{"compound": "2H-SnS2", "system": "(0001) in-plane biaxial strain of -1%", "measured": "unstrained SnS2 (P-3m1): electron mobility = 51.5 cm²/(V s) (295 K, Hall mobility, highest value in a review's table)", "method": "PBEsol on HSE06 bands + spin-orbit coupling", "electron mobility at 300 K (mean over directions) [cm²/(V s)]": 73.90, "electron mobility at 300 K (in the strained plane, on average) [cm²/(V s)]": 80.47, "electron mobility at 300 K (normal to the strained plane) [cm²/(V s)]": 60.76, "hole mobility at 300 K (mean over directions) [cm²/(V s)]": 12.12, "hole mobility at 300 K (in the strained plane, on average) [cm²/(V s)]": 7.328, "hole mobility at 300 K (normal to the strained plane) [cm²/(V s)]": 21.72}